PBE+D3(BJ) gives AlN (+3% uniaxial deformation along [11-20], cell otherwise fixed) an electron effective mass of 0.29 m0.

DFT-LDA predicts that Al3BN2P2 in P-4m2, #115 (remark: doubtful: the gap is so narrow that the bands may be inverted) has an electron effective mass of 0.36 m0.

WC gives Al2PSb in P-4m2 (+0.75% uniaxial strain along [001]) (remark: doubtful) an electron effective mass of 0.26 m0.

DFT (PBEsol) predicts that SiSe2 in P3221 has an electron effective mass of 0.42 m0.

DFT (PBEsol) gives SnGeSi2O8 in Pm, #6 an electron effective mass of 0.33 m0.

DFT (PBEsol) gives BaSrZr2O6 in Imm2, #44 an electron effective mass of 0.65 m0.

DFT (PBE) predicts that ordered In0.5Al0.5P in P-4m2, #115 ((100) in-plane biaxial strain of +1.6%) (remark: doubtful) has an electron effective mass of 0.16 m0.

r2SCAN+rVV10 gives YInF6 in R-3, #148 an electron effective mass of 0.64 m0.

DFT (PBEsol) predicts that AlB2N3 in I-4m2, #119 ((100) plane strained biaxially by +1%, remaining dimensions unchanged) has an electron effective mass of 0.43 m0.

vdW-DF-cx predicts that a two-dimensional crystal of Hf3S4Se2 in Cm, #8 (1L) (remark: doubtful) has an electron effective mass of 0.38 m0.

DFT (PBE) predicts that LiAg3Cl4 in Pm-3m, #221 has an electron effective mass of 0.29 m0.

r2SCAN meta-GGA gives NaLi2Sb in Fm-3m, #225 an electron effective mass of 0.28 m0.

r2SCAN meta-GGA predicts that NaPb2SbS4 in Fmm2, #42 has an electron effective mass of 0.40 m0.

revTPSS gives ordered CdS0.5Se0.5 in P-4m2, #115 ((001) in-plane biaxial strain of -0.8%) an electron effective mass of 0.10 m0.

In the lab, SiO2 (amorphous) shows an electron mass of 0.5 m_e (film, tunnelling effective mass, thermally grown thin oxide, Fowler-Nordheim tunnelling). DFT (PBEsol) predicts that beta-cristobalite SiO2 in I-42d, #122 ((001) in-plane biaxial strain of +1%) has an electron effective mass of 0.56 m0.

In experiments on InGaP2 (alloy, F-43m), the electron mass is 0.092 m_e (film, optically detected cyclotron resonance). DFT (PBE) gives CuAu-ordered InGaP2 in P-4m2 an electron effective mass of 0.09 m0.